Simulation summary

[MACE-MPA-0 (machine-learned potential)] rhombohedral Y-Pd-Au-Zn compound Y4PdAu2Zn (R-3m), in the unit cell of Y4PdCu2Zn: elastic stiffness c44 = 34.65 GPa, Poisson's ratio ν_H in the Hill approximation = 0.328, polycrystalline P-wave velocity = 4.066 km s⁻¹, polycrystalline transverse sound velocity = 2.058 km s⁻¹, Debye characteristic temperature from elastic data = 245.6 K
[PET-OMat-S (machine-learned potential)] Fe2Pd3Ni (C2/m): frequency of the lowest Γ-point optical mode (negative values denote imaginary frequencies) = 121.2 cm⁻¹
[r²SCAN] tetragonal Mo-Co-Ru compound MoCoRu2 (P4/mmm): magnetic moment = 0.0 μ_B/atom
[r2SCAN with spin–orbit coupling] cubic gallium aluminum phosphide Ga7AlP8 (F-43m), n-type conduction: absolute Seebeck coefficient S(T = 300 K) at doping level N = 1e+18 cm⁻³ = -522 μV/K, absolute Seebeck coefficient S(T = 300 K) at doping level N = 1e+19 cm⁻³ = -325 μV/K, absolute Seebeck coefficient S(T = 300 K) at doping level N = 1e+20 cm⁻³ = -141 μV/K, absolute Seebeck coefficient S(T = 300 K) at doping level N = 1e+21 cm⁻³ = -49 μV/K
[r2SCAN+U] K2NaMnO4 (Fddd), (101) surface, ending in K over Na, from the bulk band edges: conduction band minimum below the vacuum level = 1.5 eV
[r²SCAN] inverse spinel Zn2SnO4 (Imma): electron effective mass m_n* (density of states) = 0.25 mₑ, effective density of states in the conduction band at 300 K = 3.1e+18 per cm³, ΔE to next CB = 3.32 eV, m_h* = 2.3 mₑ, density of states effective mass of holes = 6.2 mₑ, effective density of states in the valence band at 300 K = 3.9e+20 per cm³
[PBEsol] TlPF6 (R-3m), +1.6% biaxial strain in the (0001) plane, other dimensions held: orientationally averaged electronic relative permittivity ε_r,∞ = 2.223, n_avg (long-wavelength limit, mean over directions) = 1.491, frequency of the lowest Γ-point optical mode (negative values denote imaginary frequencies) = 25.45 cm⁻¹
[r²SCAN] orthorhombic niobium gallium germanide NbGaGe (Cmcm) (remark: metallic, and in good metals electrons carry most of the heat): Pugh ratio (K/G) = 1.52, longitudinal speed of sound = 5.84 km s⁻¹, v_t = 3.46 km s⁻¹, v_m = 3.83 km s⁻¹, Debye temperature T_D = 450 K, κ_ph,min = 1.1 W/m·K
[r2SCAN+rVV10] triclinic potassium lithium neptunium chloride KLiNp2Cl8 (P-1): calculated E_g^dir = 1.74 eV, calculated electronic band gap E_g with SOC included = 1.63 eV
[r²SCAN] tetragonal Nb-In compound NbIn2 (P4/mmm): magnitude of the In quadrupole coupling constant = 207 MHz, maximum indium nuclear quadrupole resonance (NQR) frequency = 34.5 MHz
[Boltzmann equation in PET-MAD, on a structure that the potential relaxed and DFT didn't] tetragonal Zn2AsI (I-42d), temperature: 300: direction-averaged lattice thermal conductivity at 300 K from the phonon BTE with a machine-learning interatomic potential = 0.82 W/m·K, lattice thermal conductivity along the most conductive direction at 300 K from the Boltzmann transport equation with a machine-learned potential = 0.88 W/m·K, lowest directional lattice thermal conductivity at 300 K from the Boltzmann transport equation with a machine-learning interatomic potential = 0.79 W/m·K, max/min LTC anisotropy at 300 K (MLIP-BTE) = 1.12, average lattice thermal conductivity without isotope scattering at 300 K from the Boltzmann transport equation with a machine-learned interatomic potential = 0.82 W/m·K, mean ratio of phonon linewidth to phonon frequency at 300 K from the Boltzmann equation with MLIP force constants = 6.08 %
[r²SCAN] hexagonal lithium zinc silicide Li2ZnSi (P63/mmc): average Bader volume of Li = 3.8 Å³, average Bader volume of Zn = 21.4 Å³, average Bader volume of Si = 33.6 Å³
[HSE06 with spin–orbit coupling] rhombohedral Rb3(B12H12)Br (R-3m), mobile holes (h⁺): absolute Seebeck coefficient S(T = 300 K) at doping level N = 1e+18 cm⁻³ = 712 μV/K, absolute Seebeck coefficient S(T = 300 K) at doping level N = 1e+19 cm⁻³ = 513 μV/K, absolute Seebeck coefficient S(T = 300 K) at doping level N = 1e+20 cm⁻³ = 316 μV/K, absolute Seebeck coefficient S(T = 300 K) at doping level N = 1e+21 cm⁻³ = 123 μV/K
[HISS] scheelite-type SrMoO4 (I41/a): calculated E_g (direct) = 5.954 eV, harmonic mean of the directional hole effective masses = 2.320 mₑ
[r²SCAN] orthorhombic La-Y-Au compound LaY2Au6 (Immm): average partial charge on lanthanum by Bader partitioning = 1.67 e, average partial charge on yttrium by Bader partitioning = 1.82 e, average partial charge on gold by Bader partitioning = -0.89 e
[r2SCAN+rVV10] C34H8Cu4F20 (P-1): occupation n_3d per Cu atom = 9.7, mean energy of the filled copper 3d states measured from the valence band edge = -1.58 eV, occupation n_2p per C atom = 2.5, mean energy of the filled carbon 2p states measured from the valence band edge = -5.87 eV, occupation n_1s per H atom = 0.7, mean energy of the filled hydrogen 1s states measured from the valence band edge = -6.51 eV
[r²SCAN] rhombohedral nickel palladium germanide NiPd2Ge4 (R-3m): average partial charge on nickel by Bader partitioning = -0.19 e, average partial charge on palladium by Bader partitioning = -0.44 e, average partial charge on germanium by Bader partitioning = 0.27 e
[r²SCAN] SrZn13 (Fm-3c): volume = 16 Å³ per atom [experimental value: volume 16.37 Å³/atom (diffraction)]
[r²SCAN] LaIr2GaP (P4/nmm): magnitude of the Ga quadrupole coupling constant = 11.5 MHz, maximum gallium nuclear quadrupole resonance (NQR) frequency = 5.76 MHz, V_zz at the P nucleus = -2.19 ×10²¹ V/m², phosphorus electric field gradient (EFG) asymmetry parameter = 0.00
[Boltzmann equation in r2SCAN, with Si's mass set to 9] chalcopyrite BeSiN2 (I-42d), temperature: 300, mass of: Si, mass: 9.0: coherence fraction κ_C/(κ_P + κ_C) at 300 K from r2SCAN BTE calculations with one element's mass modified = 0.38 %, relative weight of four-phonon processes in the scattering of heat-conducting phonons at 300 K after changing the mass of one atomic species (r2SCAN Boltzmann transport) = 5.5 %, phonon mean free path at 50% cumulative lattice thermal conductivity at 300 K (BTE, r2SCAN, one element's mass changed) = 158.0 nm, lattice thermal conductivity along the a axis at 300 K from the Boltzmann transport equation in r2SCAN with the atomic mass of one element changed = 307.63 W/m·K, b-axis lattice thermal conductivity at 300 K (BTE, r2SCAN) with the atomic mass of one element changed = 307.63 W/m·K, lattice thermal conductivity along the c axis at 300 K (BTE, r2SCAN, one element's mass modified) = 329.81 W/m·K
[PBEsol with spin–orbit coupling] rhombohedral Bi2AsTe (R-3m): resistivity ρ at 300 K = 28 μΩ-cm
[r²SCAN] orthorhombic Zr-Cu-Zn compound Zr2Cu3Zn4 (Fmmm): hyperbolic spectral bandwidth Δ(ħω) = 0.00 eV, mean imaginary dielectric constant ε₂ due to interband transitions at wavelengths of 800 to 2500 nm = 49
[r2SCAN+rVV10] hexagonal Pt2Si3 (0001)/trigonal CaCd2P2 (0001) (remark: this method failed a lab check: work of separation): ideal work of separation = 1.26 J/m^2
[r2SCAN+rVV10] orthorhombic ZrSi (001)/tetragonal Pt2Si (101): ideal work of separation = 3.26 J/m^2, shortest distance across the interface = 2.32 Å, contact potential difference = -1.39 eV
[r²SCAN] orthorhombic Cr-Rh-Ir compound Cr3Rh3Ir2 (Immm): N(E_F) = 0.81 per eV per atom
[r²SCAN] hexagonal Ca-Mg-Ga compound CaMg2Ga6 (P6/mmm): magnitude of the Mg quadrupole coupling constant = 1.36 MHz, maximum magnesium nuclear quadrupole resonance (NQR) frequency = 0.409 MHz, V_zz at the Ga nucleus = 7.82 ×10²¹ V/m², gallium electric field gradient (EFG) asymmetry parameter = 0.68, magnitude of the Ga quadrupole coupling constant = 32.3 MHz, maximum gallium nuclear quadrupole resonance (NQR) frequency = 17.4 MHz
[PBEsol] triclinic Cr-Au-Ag compound CrAu8Ag2(001) (P-1), film thickness 22.7 Å (remark: not the ground state): avg. NN distance r_NN = 2.798 Å, z_max − z_min of the slab's atomic positions = 21.58 Å, shortest nearest-neighbor distance = 2.728 Å
[r2SCAN with HSE06 band edges] monoclinic calcium aluminum oxide CaAl2O4 (P21/m), Si incorporated on the Al sublattice, 2e site, x = 0.84, y = 0.25, z = 0.89, in the growth limit that most favours the defect (remark: further charges may be stable): formation energy at the VBM for charge state +1 = -2.72 eV, formation energy at the VBM for charge state -1 = 10.61 eV
[rev-vdW-DF2] tetragonal barium titanium sulfide Ba3Ti2S6 (I4/mmm), +1% equibiaxial strain in (001), other strain components zero: DOS within ~0.4 eV of E_F = 0.651 states/eV per atom, spin polarization near the Fermi level = 15.10 %, highest spin magnetic moment among all atomic sites = 0.188 Bohr magnetons
[r²SCAN] Ni3Sn4 on top of ZnO (000-1): interfacial energy γ = 1.03 J/m^2
[PBEsol+DMFT] tetragonal Co-Pd-Al compound Co2PdAl3(110) (P4/mmm), film thickness 5.9 Å: largest lasting magnetic moment of any d shell in the paramagnetic regime = 0.479 Bohr magnetons, largest equal-time local magnetic moment of any d shell = 1.416 Bohr magnetons, quasiparticle mass enhancement = 1.605
[HSE06] monoclinic lithium manganese chromium oxide Li4MnCr3O8 (C2/m): calculated band gap = 3.0 eV